Formula; Space group; Case; Functional; Remark; Result; experiment
LaBi2F11; No. 72; -; r2SCAN; -; product of resistivity and electron mean free path along the least favourable axis 903 ×10⁻¹⁶ Ω m²; -
amorphous Ge33Te35Se32; -; -; r2SCAN+rVV10; "a learned potential made the glass; this method failed its lab check; its conductivities tend to be low"; "κ_AF at room temperature 0.135 W/mK; thermal diffusivity (300 K) 0.108 mm²/s"; -
LiSr3RuO6; No. 167; -; r2SCAN; -; "rms atomic displacement of lithium per Cartesian direction at 298 K 0.152 angstrom; rms atomic displacement of strontium per Cartesian direction at 298 K 0.077 angstrom; rms atomic displacement of ruthenium per Cartesian direction at 298 K 0.060 angstrom; rms atomic displacement of oxygen per Cartesian direction at 298 K 0.089 angstrom"; -
MnFe2Te3; No. 11; -; r2SCAN+rVV10; -; "average QTAIM atomic volume of Mn 12.9 Å3; average QTAIM atomic volume of Fe 13.5 Å3; average QTAIM atomic volume of Te 36.2 Å3"; -
HfRuIrAl; No. 216; at 600 K; r2SCAN; -; "frequency at which the normalised accumulated lattice thermal conductivity reaches 50% 78 cm^-1; frequency at which the normalised accumulated lattice thermal conductivity reaches 90% 155 cm^-1"; -
LiAlS2; No. 122; -; HSE06+BSE; -; BSE refractive index at 589 nm 2.229; -
K3SiF7; P4/mbm; holes; HSE06 + SOC; The holes are so heavy that they may hop rather than move in bands, which the calculation assumes; "Seebeck coefficient S at room temperature and doping concentration 1e+18 cm⁻³ 854 μV/K; Seebeck coefficient S at room temperature and doping concentration 1e+19 cm⁻³ 656 μV/K; Seebeck coefficient S at room temperature and doping concentration 1e+20 cm⁻³ 458 μV/K; Seebeck coefficient S at room temperature and doping concentration 1e+21 cm⁻³ 258 μV/K"; -
NiAs-type CoAs; -; -; PBEsol; -; mean atomic volume 13.2 A^3/atom; CoAs (Cmcm): volume 13.43 Å³/atom (diffraction)
BiOF; Pbcm; -; HSE06; -; calculated bandgap energy 4.41 eV; BiOF (P4/nmm): band gap 3.64 eV
cubic AlSb; -; Sb 3d, reference: antimony, in space group 166; r2SCAN; -; "binding energy E_B (E_VBM = 0) 527.35 eV; core-electron binding energy shift (ΔCEBE) -0.85 eV; initial-state component of the XPS chemical shift -1.41 eV; final-state part of the XPS binding energy shift 0.56 eV"; -
HfTiAs2; P-3m1; -; r2SCAN; -; bulk elastic modulus 129 GPa; -
Al0.875Ga0.125As0.625P0.375–Ga0.875In0.125As heterointerface on GaAs(001); -; -; HSE06 + SOC; -; "conduction band offset (Ga0.875In0.125As relative to Al0.875Ga0.125As0.625P0.375) -0.147 eV; valence band offset (Al0.875Ga0.125As0.625P0.375 relative to Ga0.875In0.125As) -0.683 eV; calculated E_g(Al0.875Ga0.125As0.625P0.375) 1.920 eV; calculated E_g(Ga0.875In0.125As) 1.089 eV"; -
Hg3CdBr8; R-3m; -; r2SCAN+rVV10; -; "NN Cd–Br separation 2.79 angstrom; NN Hg–Br separation 2.81 angstrom"; -
EuAgIn; No. 44; -; r2SCAN; -; net magnetic moment μ 0.00 μB per atom; -
C6H6CdN10O2S; P-1; (010) surface, ending in H over half a plane of H and O, from the bulk band edges; r2SCAN+rVV10; -; surface EA 2.27 eV; -
Cs2HI; No. 166; -; HSE06; -; "calculated direct band gap 4.03 eV; calculated E_g (with SOC) 3.95 eV; calculated SOC-corrected minimum direct gap 3.99 eV"; -